First-principles data

According to mBEEF, MnSeS (P3m1, No. 156) (superlattice, 1/1 stacking) has a calculated bandgap energy of 0.00 eV.
Measurements on Tl2TeBr6 (P4/mnc) find an optical gap of 2.06 eV (optical). According to LDA, Tl₂TeBr₆ (P4/mnc, No. 128) has a calculated bandgap energy of 1.84 eV.
Measurements on unstrained ZnSiP2 (I-42d) find a band gap of 2.2 eV (approximate value). At the HSE06 level, chalcopyrite zinc silicon phosphide (under biaxial strain of +0.8% in the (001) plane) shows a calculated bandgap energy of 1.92 eV.
According to HSE06, ScBaHO₂ (P3₂21, No. 154) has a calculated bandgap energy of 5.15 eV.
At the r2SCAN+rVV10 level, Au₂O₃Se₃S (P1̄, No. 2) shows a calculated bandgap energy of 0.39 eV.
At the DD-r2SCANH with spin-orbit coupling level, VBi₈Sb₇O₃₂ (P1̄, No. 2) shows a calculated bandgap energy of 3.46 eV.
According to HSE06, SnNaCsF₆ (P312, No. 149) has a calculated bandgap energy of 7.83 eV.
According to r2SCAN0, bismuth oxyselenide (Bi₂O₂Se) (I4/mmm, No. 139) (uniaxial strain ε = -0.75% along [100]) has a calculated bandgap energy of 2.06 eV.
According to HSE06, CoBa₂F₆ (I4/mmm, No. 139) has a calculated bandgap energy of 5.01 eV.
According to GW (G₀W₀@PBE), ordered Na₀.₅Li₀.₅BC (P3̄m1, No. 164) (superlattice, 1/1 stacking) has a calculated bandgap energy of 1.79 eV.
According to HSE06, Ni₃N₂ (R3̄c, No. 167) has a calculated bandgap energy of 0.00 eV.
At the r²SCAN level, IrCaBO₅ (P1̄, No. 2) shows a calculated bandgap energy of 0.00 eV.
At the HSE06 level, Co3Mn2Cr3O16 (Cm) shows a calculated bandgap energy of 2.03 eV.
At the DD-RSH-CAM with spin-orbit coupling level, scheelite SrWO4 (I41/a) shows a calculated bandgap energy of 7.87 eV.
According to HSE06, bobierrite (Mg₃(PO₄)₂·8H₂O) has a calculated bandgap energy of 6.98 eV.
At the PBEsol+SOC level, CoMn₄Ta₅ (P4/mmm, No. 123) shows a calculated bandgap energy of 0.00 eV.
At the HSE06 level, AlGaIn₅P₇ (R3m, No. 160) (under biaxial strain of +2.4% in the (0001) plane) (remark: doubtful: the k-points may have missed a band edge, or a crossing of bands) shows a calculated bandgap energy of 1.22 eV.
At the HSE06 level, CrKAs₂OSe₆ (C2, No. 5) shows a calculated bandgap energy of 1.93 eV.
According to HSE06, Be₂CeBa₂As₄ (C2/m, No. 12) has a calculated bandgap energy of 0.91 eV.
According to HSE06, C₁₀H₉ClO₃ (P1̄, No. 2) has a calculated bandgap energy of 3.05 eV.
At the HSE06 level, InScY₂Na₄S₈ (C2/m, No. 12) (+3% biaxial strain in (100), no Poisson relaxation) shows a calculated bandgap energy of 2.12 eV.
According to PBEsol, Rh₅PdCe₂B₂ (I4/mmm, No. 139) has a calculated bandgap energy of 0.00 eV.
According to r²SCAN, CoRhP (F-43m) has a calculated bandgap energy of 0.00 eV.
According to LDA, ordered Al₁.₅Ga₀.₅GeO₅ (Cm, No. 8) has a calculated bandgap energy of 3.70 eV.